First-principles data

| Formula | Space group | System | Functional | Remark | Result | measured |
|---|---|---|---|---|---|---|
| tetragonal Zr₂Pd₉Zn | P4/mmm | - | r²SCAN | - | shear modulus of elasticity 68.8 GPa; elastic modulus 183 GPa; Poisson's ratio σ 0.33; volumetric mass density 10.7 g/cm^3; bulk modulus (K) 176 GPa; A^U 0.75 | - |
| monoclinic C₂H₁₂BI₃N₂ | P2₁/m | - | r2SCAN+rVV10 | - | volume per atom 13.4 Å³ per atom | volume = 13.89 Å³/atom (93 K, diffraction) |
| monoclinic Co₂Al₉ | P2₁/c | - | r²SCAN | - | E_form -0.28 eV/atom | formation enthalpy = -79.2 kcal/mol (298 K) |
| monoclinic Y₄PTe₂Se | P2/m | - | r2SCAN+rVV10 | - | DOS at EF with SOC 0.37 per eV per atom | - |
| rhombohedral NaSc₃Ga₄Hf₂N₁₀ | R3m | - | r²SCAN | - | elastic modulus 250 GPa | - |
| trigonal YAcPuO₆ | P-31c | - | r2SCAN shifted to the HSE06 gap | - | ordinary-ray index of refraction at a wavelength of 589 nm 2.14; index of refraction along c at a wavelength of 589 nm 1.97 | - |
| tetragonal CuZn₂AlS₄ | I-42m | - | HSE06 | - | E_form -0.98 eV/atom | - |
| Cu3AsS4 | P-43m | +1% uniaxial strain along [110] | HSE06 | - | volume per atom 18.5 Å³ per atom | unstrained Cu3AsS4 (Pmn21): volume = 18.46 Å³/atom (diffraction) |
| Ni3Fe2Sb(PO4)6 | R3 | - | r2SCAN+U | - | Ni 3d contribution to N(EF) in states per eV per Ni atom 0.40; Fe 3d contribution to N(EF) in states per eV per Fe atom 0.024; Sb 5s contribution to N(EF) in states per eV per Sb atom 0.001; Sb 5p contribution to N(EF) in states per eV per Sb atom 0.001; P 3p contribution to N(EF) in states per eV per P atom 0.006; O 2p contribution to N(EF) in states per eV per O atom 0.21 | - |
| YCu4Al8 | I4/mmm | Al and Cu on each other's sites, charge: 0 | r²SCAN | - | formation energy of a pair of neighbouring anti-site defects 0.49 eV | - |
| monoclinic AgCdBr₄ | P2/m | - | r2SCAN+rVV10 shifted to the HSE06 gap | - | index of refraction for b-polarized light (589 nm) 2.16; refractive index at 589 nm in a direction 22° from the a axis 1.62; index of refraction at 589 nm for light polarized 16° from the c-axis 1.95 | - |
| trigonal Ce₂N₂S | P-3m1 | on the lattice of Ce2N2Se | r²SCAN | - | lowest zone-center optical phonon frequency (negative if imaginary) 107.5 cm-1 | - |
| Ba2SnTe3 | C2/c | - | r2SCAN+rVV10 shifted to the HSE06 gap | - | long-wavelength index of refraction 2.79; high-frequency dielectric constant ε∞ 7.80; real refractive index (589 nm) 3.31; long-wavelength refractive-index anisotropy 0.079; birefringence (λ = 589 nm) 0.228; direct absorption onset at α = 1 μm⁻¹ 2.32 eV | - |
| trigonal BiAlAsO₆ | P-31c | - | r²SCAN | - | unscreened Drude plasma frequency ħω_p 2.86 eV; lowest unscreened intraband plasma energy over electric-field directions 2.53 eV; lowest bulk plasmon energy 21.98 eV; threshold photon energy ħω_ib for interband absorption 1.16 eV; solar absorptance αs (opaque) 73 %; daylight transmittance of a 10 nm film 72 % | - |
| SrBi2Al2O7 | R32 | at 300 K | r²SCAN | - | median group velocity vg of the heat carriers 1.8 km s⁻¹ | - |
| cubic GaSb (110)/chalcopyrite AgAlTe₂ (110) stack, fit 3 | - | - | r2SCAN+rVV10 with HSE06 band edges | this method missed its lab check | valence band offset of GaSb with respect to AgAlTe₂ 0.88 eV; conduction band offset of GaSb with respect to AgAlTe₂ -0.47 eV | - |